Formula	Symmetry	Case	Method	Remark	Result	expt.
CsCl-type SnTe	-	-	DFT-HSE06	-	volume 28.8 Å³/atom	SnTe (Fm-3m): volume 31.45 Å³/atom (diffraction)
BaSe2	C2/c, No. 15	-	DFT-r2SCAN	-	Frohlich mass (hole) 1.8 m_e; Frohlich mass (electron) 0.33 m_e	-
Hf3Ni2Ir	Cmmm, No. 65	-	DFT-r2SCAN	-	resistivity times mean free path along worst axis 22.5 ×10⁻¹⁶ Ω m²	-
TiW2Sn	Ama2, No. 40	-	SevenNet-0 (machine-learned potential)	-	lowest optical phonon at the zone centre (negative if imaginary) 67.37 cm⁻¹	-
Hf2Pt2InSb	I-42d	holes	r2SCAN with spin–orbit coupling	The undoped crystal's own electrons and holes change the coefficient by 10 μV/K or more up to 10¹⁸ per cm³ at 900 K, and the second set's often at heavier doping and lower temperature too. Those values hang on the gap, and on giving electrons and holes the same relaxation time. HSE06 gives these bands a gap of 1.10 eV	Seebeck coefficient at 900 K (doping 1e+18 per cm³) 302 μV/K; Seebeck coefficient at 900 K (doping 1e+19 per cm³) 474 μV/K; Seebeck coefficient at 900 K (doping 1e+20 per cm³) 288 μV/K; Seebeck coefficient at 900 K (doping 1e+21 per cm³) 114 μV/K	-
Tl2TiS4	Pbca	-	DFT-HSE06	-	calculated band gap 2.03 eV	-
beta-SiB3	-	H(i)	the study of a defect in HSE06 (with r2SCAN's lattice and size correction)	-	defect's donor level by HSE06, below the conduction-band bottom 0.57 eV; defect's deepest level by HSE06, from the nearer band edge 0.57 eV	-
Ta2RuPtAlSb	R3m, No. 160	-	DFT-r2SCAN	-	density 11.79 g/cm³; energy above competing phases 76 meV/atom; cohesive energy 6.22 eV/atom	-
SrGe2F6	C2/c, No. 15	-	DFT-r2SCAN	-	gap slope with pressure -40.8 meV/GPa; calculated gap slope with log volume 0.58 eV; calculated least direct gap slope with log volume 0.73 eV; hydrostatic bulk modulus 14.3 GPa	-
corundum-structured In2O3(0001)–Mo(110) interface	-	-	r2SCAN+rVV10	this method failed a lab check: a work of adhesion's change between two substrates	work of separation 1.89 J/m²; work of adhesion (at most twice the metal's surface energy) 1.89 J/m²; contact angle 116 degrees	-
ordered WSe1.5S0.5(0001) surface	P-6m2, No. 187	outermost layer Se, subsurface W, Se and S, from the bulk band edges	r2SCAN+rVV10	-	surface electron affinity 4.48 eV	-
ordered Mg0.125Zn0.875O	Cm, No. 8	-	DFT-r2SCAN	-	highest mode slope 5.4 cm-1/GPa; highest mode Gruneisen parameter 1.43; least Gruneisen parameter of modes from 50 cm-1 -1.8; bulk modulus 147 GPa	-
LiK2Rb2F5	C2/m, No. 12	-	PET-MAD-S 1.6+D3(BJ) (machine-learned potential)	-	formation energy -2.92 eV/atom	-
γ-TaON	-	-	r2SCAN shifted to the HSE06 gap	-	onset of direct absorption at 1 per μm 3.66 eV; calculated onset above band gap 0.25 eV; onset of direct absorption at 10 per μm 3.71 eV; direct absorption at 589 nm 0.00 per μm; efficiency of an ideal solar cell 0.5 μm thick by direct absorption 0.6 %	-
Y2Pt4GaAl	P-3m1	-	DFT-r2SCAN	-	interband ε2 (0.5 eV) 70; interband ε2 (0.75 eV) 54; interband ε2 (1 eV) 33; interband ε2 (1.25 eV) 22; interband ε2 (1.5 eV) 19; interband ε2 (2 eV) 11	-
KHTeOF4	P2_1, No. 4	-	DFT-r2SCAN	-	strongest infrared line 3452 cm-1; strongest infrared line's intensity 1410 km/mol; total infrared intensity 3435 km/mol; highest polar longitudinal frequency 3489 cm-1	-
ordered Cd0.5Zn0.5S	Pmc2_1, No. 26	-	DFT-HSE06	-	calculated band gap 2.64 eV	-
In8IrO8	Fm-3m	(111) surface, ending in 3 O over 4 In	DFT-r2SCAN	-	work function 5.47 eV	-
cubic Mo3Si(100)/orthorhombic GeS(001) stack	-	-	r2SCAN+rVV10 with HSE06 band edges	this method failed a lab check: a barrier's change between two metals on one substrate	electron barrier 1.34 eV; hole barrier 0.35 eV	-
HfCu2Au2	R-3m, No. 166	-	DFT-r2SCAN	-	unscreened plasma energy of free electrons 5.79 eV; least unscreened plasma energy over polarisations 4.97 eV; lowest plasmon 11.94 eV; sunlight absorbed by an opaque piece 43 %; daylight through a 10 nm film 31 %; width of hyperbolic range 0.00 eV	-
Ca2CuIn8	P4/mmm, No. 123	-	DFT-r2SCAN	-	permittivity at 633 nm (ε1) -25; permittivity at 633 nm (ε2) 19	-
swedenborgite (NaBe4SbO7)	-	free holes	HSE06 with spin–orbit coupling	-	Seebeck coefficient at 900 K (doping 1e+18 per cm³) 855 μV/K; Seebeck coefficient at 900 K (doping 1e+19 per cm³) 657 μV/K; Seebeck coefficient at 900 K (doping 1e+20 per cm³) 459 μV/K; Seebeck coefficient at 900 K (doping 1e+21 per cm³) 261 μV/K	-
Te2Se	-	two-dimensional structure, two monolayers stacked with a 180° twist, tellurium above tellurium	mTASK	doubtful	ionization potential 5.68 eV	-
SrRuRhP2	I-4m2, No. 119	-	HSE03	-	calculated band gap 0.00 eV	-